Simulation summary

Task: estimate the r²SCAN+rVV10 result for CuIn5Te8 (No. 119).
Answer: V/N 34.0 Å^3/atom

Q: What does r²SCAN give for NbRhPt2 (P4/mmm)?
A: The average QTAIM atomic volume of Nb is 11.8 Å^3, the average QTAIM atomic volume of Rh is 14.9 Å^3 and the average QTAIM atomic volume of Pt is 17.1 Å^3.

Q: What does r²SCAN+rVV10 give for C24H20Cl2O2 (No. 2)?
A: The m* of holes at 8° from the a-axis is 3.0 m₀, the effective mass of holes at an angle of 14° to [011] is 8.4 m₀ and the effective mass of holes at an angle of 14° to [11−1] is 21 m₀.

Task: estimate the r²SCAN with spin–orbit coupling result for negative charge carriers (e⁻) in Ag2GeF6 (No. 14).
Answer: 300 K Seebeck coefficient when doped to 1e+18 carriers per cubic centimeter -412 μV K⁻¹, 300 K Seebeck coefficient when doped to 1e+19 carriers per cubic centimeter -220 μV K⁻¹ and 300 K Seebeck coefficient when doped to 1e+20 carriers per cubic centimeter -72 μV K⁻¹

Task: estimate the MACE-MPA-0 (machine-learned potential) result for NbCo2Al6 (Fmmm).
Answer: VRH shear modulus G 44.06 GPa, Young's modulus E in the Hill approximation 119.4 GPa, VRH Poisson's ratio 0.355, vL (polycrystal) 6.339 km/s, S-wave velocity of the polycrystalline material 3.005 km/s and θD from elastic constants 416.7 K

Experimentally, unstrained PdTe (P63/mmc) has a volume of 21.17 Å³/atom (diffraction).
Q: What does r²SCAN give for kotulskite (PdTe) (No. 194) ((10-10) plane strained biaxially by -2.4%)?
A: The V/N is 21.4 Å^3/atom.

Task: estimate the r²SCAN with spin–orbit coupling result for Zn2OSe (I-42d) (remark: The undoped crystal's own electrons and holes change the coefficient by 10 μV/K or more up to 10¹⁸ per cm³ at 900 K, and the second set's often at heavier doping and lower temperature too. Those values hang on the gap, and on giving electrons and holes the same relaxation time. r2SCAN usually makes a gap too narrow. HSE06 gives these bands a gap of 1.80 eV).
Answer: a-axis electrical conductivity per relaxation time σ/τ of the undoped material at 900 K 0.011 ×10¹⁸ per Ω m s and ratio of c-axis electrical conductivity to relaxation time at 900 K without doping 0.013 ×10¹⁸ per Ω m s

Task: estimate the HSE06 result for a (201)-oriented TcP3 surface (No. 62) (P-terminated, with P, P and P beneath, from the bulk band edges).
Answer: conduction band minimum below the vacuum level 4.76 eV

Q: What does r²SCAN+rVV10 give for Ba2Rh3Bi4 (No. 69)?
A: The Vzz at the Ba nucleus is 12.4 ×10²¹ V/m², the electric field gradient asymmetry η at the barium nucleus is 0.01, the absolute value of the nuclear quadrupole coupling constant of barium is 71.0 MHz, the Ba NQR frequency ν_NQR (highest line) is 35.5 MHz, the Vzz at the Bi nucleus is -42.8 ×10²¹ V/m² and the electric field gradient asymmetry η at the bismuth nucleus is 0.19.

Q: What does r²SCAN+rVV10 give for Ca3BiAs (No. 59)?
A: The absolute value of the nuclear quadrupole coupling constant of arsenic is 19.3 MHz and the As NQR frequency ν_NQR (highest line) is 11.1 MHz.

Q: What does r²SCAN give for InAsO4 (No. 141)?
A: The electron effective mass in the ab plane is 0.29 m₀ and the electron effective mass along c is 0.22 m₀.

Q: What does r²SCAN with HSE06 band edges give for chlorine at the fluorine position in RhF3 (No. 167)?
A: The no. of unpaired e⁻ (charge +1) is 1 and the no. of unpaired e⁻ (charge 0) is 0.00.

Task: estimate the r²SCAN+U result for Fr2NaNiF6 (No. 139).
Answer: E above hull 21 meV per atom, ρ 6.22 g/cm3 and E_form (SOC) -2.585 eV atom⁻¹

Q: What does r²SCAN with HSE06 band edges give for a native bismuth interstitial in gamma-Bi2WO6 (optimal growth conditions for forming the defect) (remark: further charges may be stable)?
A: The formation energy in the +5 charge state with the Fermi level at the valence band maximum is -5.01 eV, the formation energy in the +4 charge state with the Fermi level at the valence band maximum is -3.66 eV, the formation energy in the +3 charge state with the Fermi level at the valence band maximum is -2.58 eV and the formation energy in the +1 charge state with the Fermi level at the valence band maximum is 2.66 eV.

Task: estimate the r²SCAN result for CuIn4SbS8 (R3m).
Answer: interband ε2 at 3 eV 6.0 and interband ε2 at 5 eV 11

Q: What does HSE06 give for an aluminum vacancy defect in ScAlN2 (No. 26)?
A: The (3+/+) thermodynamic transition level above the valence band edge is 1.02 eV, the (3+/+) thermodynamic transition level below the conduction band edge is 3.21 eV, the (+/0) thermodynamic transition level above the valence band edge is 1.41 eV, the (+/0) thermodynamic transition level below the conduction band edge is 2.81 eV, the (2-/3-) thermodynamic transition level above the valence band edge is 1.94 eV and the (2-/3-) thermodynamic transition level below the conduction band edge is 2.28 eV.